At the PET-OMAD-S (machine-learned potential) level, orthorhombic ZrMo5 in Cmmm shows a volume of 16 Å³/atom.

According to DFT (PBEsol), cubic Si (silicon) in Ia-3 (ε_[111] = +1.2%, uniaxial) has a volume of 18 Å³/atom. As measured, unstrained Si (Ia-3) has a volume of 18.26 Å³/atom (diffraction).

At the vdW-DF-cx level, tetragonal Nb3Se2 in I4/mmm shows a volume of 19 Å³/atom.

At the DFT (PBEsol) level, monoclinic Ca5P8 in C2/m (+1% (001) biaxial strain) shows a volume of 22 Å³/atom.

According to r2SCAN meta-GGA, orthorhombic Al3NbO7 in Pnma has a volume of 13 Å³/atom.

At the MACE-MPA-0+D3(BJ) (machine-learned potential) level, monoclinic KRb3AuICl2 in Pm shows a volume of 38 Å³/atom.

According to DFT (PBEsol), monoclinic Sr3Al2Sn4 in C2/m has a volume of 29 Å³/atom.

According to r2SCAN+rVV10, galena (PbS) in Fm-3m has a volume of 26 Å³/atom. Experiment gives it a volume of 25.86 Å³/atom (120 K, diffraction).

At the r2SCAN+rVV10 level, monoclinic CrO2Cl2 in P21 shows a volume of 20 Å³/atom.

According to r2SCAN meta-GGA, cubic La2NiGa6 in Fm-3m has a volume of 20 Å³/atom.

According to r2SCAN meta-GGA, monoclinic ordered Ta0.75Nb0.25CrB2 in Cm has a volume of 10 Å³/atom.

According to r2SCAN meta-GGA, cubic Sc2NiPd in Fm-3m has a volume of 17 Å³/atom.